silicon dioxide (SiO₂) (space group Cc, monoclinic) | r2SCAN shifted to the HSE06 gap | refractive index at long wavelengths: 1.45 | electronic permittivity: 2.10 | refractive index at 589 nm: 1.46 | birefringence at long wavelengths: 0.006 | birefringence at 589 nm: 0.006 | Abbe number: 90; vs measured: refractive index = 1.47 (tridymite, at 589 nm, average over directions), size of the birefringence = 0.004 (tridymite (monoclinic), at 589 nm); SiO2 (amorphous): electronic permittivity = 2.25
HfIr₂Cu (space group P4/mmm, tetragonal) | GGA-PBEsol | elastic constant C13: 203.9 GPa | elastic constant C33: 354.4 GPa | elastic constant C44: 135.4 GPa | Poisson's ratio (Hill average): 0.303 | longitudinal speed of sound in a polycrystal: 4.771 km/s | transverse speed of sound in a polycrystal: 2.538 km/s
MgI2 on Mo0.5W0.5S2 | r2SCAN+rVV10 with HSE06 band edges (remark: this method failed a lab check: barrier for holes) | hole barrier from the lower sheet into the upper: 0.695 eV
WSCl4 (space group P-1) | r2SCAN+D3(BJ) | lattice constant a: 6.067 Å | lattice constant b: 6.922 Å | lattice constant c: 8.200 Å | density: 3.816 g/cm³ | mean distance to the nearest neighbour: 2.227 Å; vs measured: a = 6.092 Å (single crystal, single-crystal X-ray diffraction, on the paper's own axes), density = 3.76 g/cm³ (single crystal, X-ray density, X-ray diffraction)
Tb₅Tl₃ (space group P6₃/mcm, hexagonal) | r2SCAN meta-GGA | resistivity times mean free path along worst axis: 41.3 ×10⁻¹⁶ Ω m²
Na₂MoS₄ (space group P2₁/m, monoclinic) | r2SCAN + spin-orbit coupling | valence spin splitting: 0.00 meV | valence spin splitting coefficient α: 0.00 eV Å | conduction spin splitting: 0.00 meV | conduction spin splitting coefficient α: 0.00 eV Å
Co₃PtNi₂ (space group P2/m, monoclinic), uniaxial strain ∥ [010]: +2.25% | GGA-PBEsol | lattice constant a: 4.340 Å | lattice constant b: 2.601 Å | lattice constant c: 6.098 Å | density: 11.80 g/cm³ | mean distance to the nearest neighbour: 2.446 Å | shortest distance from Co to its first shell of neighbours: 2.398 Å
NbI4 (space group Cmc21), Nb vacancy, in equilibrium with the phases into which the crystal would decompose | r2SCAN+rVV10 with HSE06 band edges (remark: further charges may be stable) | formation energy with Fermi level in mid gap: 2.35 eV
AgCu₂MnS₄ (space group I4̄2m, tetragonal) | HSE06 hybrid DFT | calculated band gap: 0.0 eV
Sc₄NiPt₅ (space group C2/m, monoclinic) | r2SCAN meta-GGA | elastic constant (C11): 173 GPa | elastic constant (C12): 128 GPa | elastic constant (C13): 99.0 GPa | elastic constant (C22): 235 GPa | elastic constant (C23): 136 GPa | elastic constant (C33): 241 GPa
CsTlInCl3 (space group C2/m) | r2SCAN+rVV10 | energy above hull: 82 meV/atom | cohesive energy: 3.10 eV/atom | density: 4.62 g/cm³ | formation energy with spin-orbit coupling: -1.447 eV/atom
Mg₂ScTaO₆ (space group R3, rhombohedral) | r2SCAN shifted to the HSE06 gap | refractive index at 589 nm (across c): 1.99 | refractive index at 589 nm (along c): 1.94
Ti2PdNiZn2In2 (space group P-4m2) | PET-OMat-S (machine-learned potential) | lowest optical phonon at the zone centre (negative if imaginary): 26.06 cm⁻¹
plutonium(III) phosphate monazite | r2SCAN meta-GGA | bulk over shear modulus: 2.04 | longitudinal sound speed: 5.08 km/s | transverse sound speed: 2.77 km/s | mean sound speed: 3.09 km/s | Debye temperature: 398 K | minimum lattice thermal conductivity: 1.1 W/(m K)
ScTl₂BiS₄ (space group P2/m, monoclinic), Cl at the S position (Cl_S) (6-fold site), substituted fraction x = 1/16 | MACE-MPA-0 (machine-learned potential) | substitution energy: -0.9 eV
PtTh₃Te₂ (space group P4/mmm, tetragonal) | r2SCAN+rVV10 (remark: the magnetic order is undecided) | net magnetic moment: 0.0 μB/atom